Computed values

Crystal & Symmetry & System & Theory & Remark & Result & experiment \\
\hline
Mg2PI & R-3m & - & PET-OMat-S+D3(BJ) (machine-learned potential) & - & bulk modulus 48 GPa & - \\
Na2CrF4 & P21/c & - & DFT-PBE & - & theoretical smallest direct band-gap energy E_g,dir 1.86 eV & - \\
galena (PbS) & Fm-3m & at 1 GPa & DFT-PBEsol & - & orientation-averaged phonon thermal conductivity at 300 K 2.430 W m⁻¹ K⁻¹; isotopically pure lattice thermal conductivity κ_pure at 300 K, averaged over x, y and z 2.433 W m⁻¹ K⁻¹ & PbS (galena, Fm-3m) at ambient pressure: thermal conductivity 2.3 W/(m K) \\
orthorhombic MgPH2Br & I212121 & - & DFT-r2SCAN & - & theoretical density 1.94 g/cm3; energy relative to the most stable decomposition products 22 meV atom⁻¹; atomisation energy per atom 2.87 eV/atom & - \\
monoclinic Cs2BeHBr3 & P21/c & - & r2SCAN+rVV10 & - & formation enthalpy -1.42 eV/atom & - \\
rhombohedral InAlN2 & R-3m & shear strain of +3.38% between the [1-100] and [0001] directions & DFT (LDA) & doubtful & directional harmonic mean hole mass ⟨1/m_h*⟩⁻¹ 0.660 m_e & - \\
monoclinic CoF3 & C2/c & - & r2SCAN+U fit to orders, Monte Carlo & - & Néel temperature from energy mapping 373 K & CoF3 (perovskite): Néel temperature 460 K \\
Hg2WO4 & C2/c & - & r2SCAN+rVV10, averaged at 300 K & - & mean hole effective mass m_h* 0.70 m_e & - \\
cubic PbCl2 & Fm-3m & - & DFT (LDA) & - & theoretical bandgap energy 3.12 eV & PbCl2 (Pnma): band gap 4.86 eV (probably a direct gap, at an unstated temperature, from optical spectra, on microcrystals embedded in NaCl) \\
zinc-blende AlP & - & +2% uniaxial deformation along [111], cell otherwise fixed & GFN1-xTB (tight binding) & - & energy relative to the unstrained structure 3.452 meV atom⁻¹; axial stress under uniaxial loading (tensile positive) 2.533 GPa & - \\
hexagonal SrHgSn & P63mc & - & DFT-r2SCAN & - & theoretical density 7.70 g/cm3; energy relative to the most stable decomposition products -33 meV atom⁻¹; atomisation energy per atom 2.48 eV/atom; D(E_F) 0.08 per eV per atom & - \\
monoclinic PbSc2Br4Cl4 & P2 & - & rev-vdW-DF2 & - & volume per atom 30.0 Å³/atom & - \\